DFT results

Sr3CaSe4 (P4/mmm), electrons
functional: HSE06 + spin-orbit coupling
Seebeck coefficient at 300 K (doping 1e+18 per cm³): -487 μV/K
Seebeck coefficient at 300 K (doping 1e+19 per cm³): -292 μV/K
Seebeck coefficient at 300 K (doping 1e+20 per cm³): -119 μV/K
Seebeck coefficient at 300 K (doping 1e+21 per cm³): -28 μV/K

InBiOTe (Cmme), at 1.5 GPa
functional: r2SCAN
density of states within about 0.2 eV of the Fermi level: 0.408 states/eV per atom

RuFrS₂ (Immm)
functional: r2SCAN+rVV10 shifted to the HSE06 gap
refractive index at 589 nm (along a): 3.91
refractive index at 589 nm (along b): 2.22
refractive index at 589 nm (along c): 2.29

FeUSi (Pnma)
functional: r2SCAN
magnetisation: 0.12 T
spin polarisation at Fermi level: 12 %

Cu2CdSiSe4 (Pmn21), Dy on Cd's site, in the growth that favours it most
functional: r2SCAN with HSE06 band edges
remark: further charges may be stable
formation energy with Fermi level at valence band top (charge +1): 0.52 eV
formation energy with Fermi level at valence band top (charge 0): 2.07 eV
formation energy with Fermi level at valence band top (charge -1): 4.03 eV

HgCs₂Cl₄ (Pnma)
functional: PBE+D3
volume: 36 Å³/atom
expt.: volume 35.14 Å³/atom (diffraction)

C₁₆H₁₂BrNO (P1̄)
functional: r2SCAN+rVV10
bulk modulus: 13 GPa

GaZnGd (P6₃/mmc)
functional: r2SCAN
formation energy: -0.6 eV/atom